| Element | First ionization potential (kJ/mol) |
|---|---|
| Hf | 659 |
| Mg | 738 |